DFT results

## KYS<sub>2</sub> [R-3m], under biaxial strain of +2% in the (11-20) plane
HSE06 hybrid DFT results
lowest q = 0 optical phonon frequency ν<sub>opt</sub> (minus sign if imaginary): 89.79 cm^-1

## Bi<sub>2</sub>OS<sub>2</sub>(001) [P4/nmm] on top of BaH<sub>2</sub>(001) [Pnma], lattice match 2
r2SCAN+rVV10 with HSE06 band edges results
valence band offset E<sub>v</sub>(Bi<sub>2</sub>OS<sub>2</sub>) − E<sub>v</sub>(BaH<sub>2</sub>): 0.271 eV
conduction band offset E<sub>c</sub>(Bi<sub>2</sub>OS<sub>2</sub>) − E<sub>c</sub>(BaH<sub>2</sub>): -2.67 eV

## NaLi<sub>2</sub>TlI<sub>4</sub> [I-42m]
r2SCAN+rVV10 results
formation energy per atom: -1.13 eV atom⁻¹

## BaHo<sub>2</sub>CuO<sub>5</sub> [Pnma]
PBE+D3 results
volume per atom: 13.5 Å^3/atom
lab value: volume 13.67 Å³/atom (diffraction)

## Bi2Te3 [C2/m]
r2SCAN+rVV10 results
elastic stiffness C46: 6.4 GPa

## Nb<sub>4</sub>Mo<sub>3</sub>Ru [Pmmm], under biaxial strain of -1% in the (001) plane
r2SCAN meta-GGA results
volume per atom: 16.3 Å^3/atom

## titanium disulfide (TiS<sub>2</sub>) [R-3m]
HSE06 + SOC results
Seebeck coefficient S<sub>a</sub> of the undoped material at 300 K: 447 uV/K
Seebeck coefficient S<sub>a</sub> of the undoped material at 600 K: 225 uV/K
Seebeck coefficient S<sub>a</sub> of the undoped material at 900 K: 153 uV/K
intrinsic S<sub>cc</sub>(300 K): -668 uV/K
intrinsic S<sub>cc</sub>(600 K): -470 uV/K
intrinsic S<sub>cc</sub>(900 K): -244 uV/K

## ScZr<sub>5</sub>Al<sub>2</sub> [Pbam]
r2SCAN meta-GGA results
color coordinate L*: 81
redness (a*): -1
CIELAB yellow-blue coordinate b*: 3
C*<sub>ab</sub>: 3

## MgRh5Ga4 [P4/mmm]
r2SCAN meta-GGA results
formation energy per atom: -0.74 eV atom⁻¹

## non-crystalline AlLaON (30.6 at.% Al, 11.3 at.% La, 48.2 at.% O and 9.9 at.% N)
r2SCAN+rVV10 results
remark: a learned potential made the glass
minimum thermal conductivity κ<sub>min</sub> at 300 K from the Cahill model: 1.1 W/m·K
high-T Cahill-Watson-Pohl minimum thermal conductivity: 1.3 W/m·K
longitudinal wave velocity: 6.18 km s⁻¹
v<sub>T</sub>: 3.27 km s⁻¹

## FeCoIrZn [F-43m]
r2SCAN meta-GGA results
absorptive part of the interband relative permittivity at 0.5 eV: 22
absorptive part of the interband relative permittivity at 0.75 eV: 19
absorptive part of the interband relative permittivity at 1 eV: 16
absorptive part of the interband relative permittivity at 1.25 eV: 15
absorptive part of the interband relative permittivity at 1.5 eV: 18
absorptive part of the interband relative permittivity at 2 eV: 36

## Ba3Sn2N2 [P21/m], 119Sn Mössbauer spectrum
r2SCAN+rVV10 results
⟨δ⟩ relative to CaSnO<sub>3</sub> or SnO<sub>2</sub>: 2.02 mm/s